With HISS+SOC, we obtain for L10 PdCu a cell volume per atom of 13.5 A^3/atom. When PdCu (Pm-3m) is measured, the volume is 13.34 Å³/atom (diffraction).

With DFT-r2SCAN, we obtain for MnPt$_2$Cu (P4/mmm) a N(E$_F$) of 0.36 per eV per atom.

Calculations on Ni$_{\mathrm{Cu}}$ in monoclinic Cu$_2$SiS$_3$ (Wyck. 4a, frac. coords. 0 0.25 0.5) with r²SCAN with HSE06 band edges yield a 300 K emission peak width (FWHM) for capture of a VBM hole by the -1 charge state of 0.25 eV.

Calculations on LaIn(AsO4)2 (I-4) with DFT-r2SCAN yield a vibrational free energy F$_{vib}$ at T = 50 K of 70 meV/atom, a vibrational free energy F$_{vib}$ at T = 100 K of 69 meV/atom, a vibrational free energy F$_{vib}$ at T = 200 K of 59 meV/atom, a vibrational free energy F$_{vib}$ at T = 298 K of 42 meV/atom, a vibrational free energy F$_{vib}$ at T = 600 K of -45 meV/atom and a vibrational free energy F$_{vib}$ at T = 1000 K of -215 meV/atom.